zinc silicon nitride (space group R-3m), -0.8% (0001) biaxial strain by DFT-PBEsol => aggregate compressional wave velocity VP 8.618 km s⁻¹, transverse sound velocity vt of the polycrystalline aggregate 4.719 km s⁻¹, Debye temperature ΘD from the average sound velocity 770.0 K
In2HSe3I (space group Cm) by r2SCAN+rVV10 => D_calc 4.94 g/cm3, energy above the convex hull of competing phases 94 meV atom⁻¹, cohesive energy Ec 2.89 eV atom⁻¹
In4Te2SeS (space group Pm), 2D sheet, N = 2 layers by PBE+D3(BJ) => cleaving energy 0.30 J/m^2
Os2AlSi (space group Fm-3m) by DFT-r2SCAN => ρph(300 K) along the best-conducting direction (r2SCAN) 8.29 μΩ·cm, resistivity anisotropy ρ_max/ρ_min (r2SCAN) 1, Ziman resistivity ρe-ph at T = 77 K 1.25 μΩ·cm, phonon-limited temperature coefficient of resistivity α (r2SCAN, 300 K) 0.37 % per K, τ_Drude (300 K, r2SCAN) 11.5 fs, plasma energy ħω_p (r2SCAN) 7.18 eV
Li3CrSb2 (space group I-42d) by DFT-PBE => D_calc 3.95 g/cm3, energy above the convex hull of competing phases 155 meV atom⁻¹, cohesive energy Ec 2.67 eV atom⁻¹, density of states at the Fermi energy 0.34 per eV per atom
calcium dichloride (space group R-3m) by r2SCAN+D3(BJ)-ATM => static relative permittivity 5.1 [experiment: CaCl2 (deformed rutile, Pnnm): static permittivity = 10.5]
TlBSe3 (space group Cc) by DFT-HSE06 => calculated bandgap 1.56 eV
I (space group I4/mmm) by r2SCAN+D3 => mean atomic volume 38.7 Å3/atom [experiment: I (Cmce): volume = 41.15 Å³/atom (100 K, diffraction)]
chromium dichloride (space group P42/mnm), gap: HSE06, wavelength: 589, thickness: 500 by r2SCAN+rVV10 with independent particles and HSE06's gap, at 589 nm => refractive index at 589 nm (for photon energies below the direct gap) 1.97, refractive-index anisotropy Δn at 589 nm (when below the direct energy gap) 0.014
ScAlGa2N4 (space group R3m), +1.6% (0001) biaxial strain by DFT-PBE => static relative permittivity 78.4
RbK2OI (space group P4/mmm) by DFT-r2SCAN => formation energy per atom -1.39 eV atom⁻¹
Sr2Hf2Ta2O11 (space group P21/m) by DFT-HSE06 => magnetic moment 0.00 μB per atom
sodium tellurate(IV) (space group P31) by DFT-PBE => magnetic moment 0.00 μB per atom
Li3BN2 (space group P42/mnm) by a calculation of effective masses (r2SCAN on HSE06's structure, without spin-orbit coupling) => mean hole effective mass mh* 1.47 m_0, m*_DOS,e 1.74 m_0, m*e along the lightest axis 0.60 m_0, effective electron mass mn* in the direction of largest mass 0.86 m_0, CB to CB+1 separation ΔE at the CBM k-point 0.34 eV, valence-band DOS effective mass 5.34 m_0
ZnBe2N2 (space group P-3m1) by DFT-r2SCAN => calculated bandgap 1.07 eV
omega-phase titanium, -1.5% (0001) biaxial strain by GFN1-xTB (tight binding) (remark: without LO-TO splitting) => highest phonon wavenumber at q = 0 (without LO–TO splitting) 302 cm^-1
RuAgCu2 (space group P4/mmm) by DFT-PBEsol => density of states within about 0.2 eV of the Fermi energy 0.612 states/eV per atom, polarization-averaged intraband plasma energy 5.534 eV, unscreened plasma energy in the basal plane 4.740 eV, Drude plasma energy ħω_p along the c axis 6.851 eV, orientation-averaged ρλ product 9.802 10⁻¹⁶ Ω m², resistivity–mean free path product in the basal plane 13.95 10⁻¹⁶ Ω m²
cubic cadmium(II) telluride, -1% (001) biaxial strain by DFT-PBEsol => incompressibility 43 GPa [experiment: unstrained CdTe (zincblende, F-43m): bulk modulus = 42 GPa]
Cu2AgAu7AlO2 (space group P3m1) by r2SCAN+rVV10, from the Fermi surface => mean free-carrier plasma frequency ωpl 6.45 eV
GeSiO4 (space group Cmmm), O-site N (next to 1 Ge and 2 Si), +1% equibiaxial strain parallel to (001), a {001} plane of the underlying tetragonal lattice, N doping level 25% by DFT-PBEsol => cell parameter a 6.145 Å, b 6.202 Å, lattice constant c 2.840 Å, mean dopant-site bond length (CN = 3) 1.874 Å, relative change in volume per atom 2.159 %
RbAgZn2Se3 (space group P42/mmc) by DFT-r2SCAN => D_calc 5.00 g/cm3, energy above the convex hull of competing phases 100 meV atom⁻¹, cohesive energy Ec 2.78 eV atom⁻¹
EuAu5 (space group P6/mmm) by DFT-r2SCAN => shear elastic modulus 28 GPa, Young modulus 76 GPa
Cs2Ag3InSe4 (space group P42/nnm) by DFT-HSE06 => calculated minimum vertical gap between the valence and conduction bands 1.71 eV
Al4SbP3 (space group P-43m) by DFT-PBEsol => frequency of the highest optical mode at Γ in the computed cell 403.6 cm^-1, energy of mixing ΔE_mix (reference states: AlP and AlSb, both in space group F-43m) 59.38 meV atom⁻¹
Bi2Se2S (space group P3m1) by r2SCAN+D4 => mean atomic volume 28.8 Å3/atom
Mo3Ag (space group Pm-3m) by DFT-r2SCAN => formation energy per atom 0.44 eV atom⁻¹
MoTiN2 (space group P-6m2) by DFT-PBEsol => Debye temperature ΘD from the average sound velocity 745.4 K
VMoP2 (space group P-6m2) by DFT-r2SCAN => formation energy per atom -0.79 eV atom⁻¹
Ga6As5Sb (space group R3) by GFN1-xTB (tight binding) => incompressibility 56 GPa
Zr2PTe2 (space group P-3m1) by DFT-r2SCAN => mean atomic volume 26.4 Å3/atom
Pb2ZnF6 (space group I4/mmm) by DFT-HSE06 => mean atomic volume 14.1 Å3/atom
SrMg2In2N4 (space group Cm), start: r²SCAN by GW (G0W0@r2SCAN) => calculated bandgap 1.84 eV